* Gd₂V₂O₂Se₃ (P3m1, #156): r2SCAN meta-GGA largest local moment 6.86 μB, magnetization 0.00 T, min(E_non-FM) − EFM -77 meV per magnetic atom
* KNaMnO₂ (C2/c, #15): r2SCAN+U largest local moment 3.92 μB, magnetization 0.00 T, min(E_non-FM) − EFM -160 meV per magnetic atom
* Sc₂N (P3̄m1, #164): r2SCAN meta-GGA largest local moment 0.19 μB, magnetization 0.00 T, spin polarization ratio at the Fermi energy (absolute value) 0.00 %, min(E_non-FM) − EFM -32.3 meV per magnetic atom
* CaMn₂Bi₂ (P3̄m1, #164): r2SCAN meta-GGA largest local moment 4.33 μB, magnetization 0.00 T, min(E_non-FM) − EFM -206 meV per magnetic atom [measured: ordered moment = 3.85 μB (trigonal CaAl2Si2-type, for Mn, neutron diffraction)]
* Li₂CoMn₇Fe₂W₄O₂₄ (P1, #1): r2SCAN+U (remark: the magnetic order is undecided) largest local moment 4.12 μB, magnetization 0.74 T, min(E_non-FM) − EFM -67.8 meV per magnetic atom
* Ni₂In₂O₅ (P1̄, #2): r2SCAN+U largest local moment 1.67 μB, magnetization 0.00 T, min(E_non-FM) − EFM -45.9 meV per magnetic atom
* FePO4 (I41/amd): r2SCAN+U largest local moment 4.10 μB, magnetization 0.00 T, min(E_non-FM) − EFM -48 meV per magnetic atom [measured: FePO4 (Pnma): ordered moment = 4.15 μB (for Fe, at 2 K, by neutron diffraction, on a powder)]
* FeP₃N₆ (P6₃mc, #186): r2SCAN+rVV10 largest local moment 3.72 μB, magnetization 0.00 T, min(E_non-FM) − EFM -48 meV per magnetic atom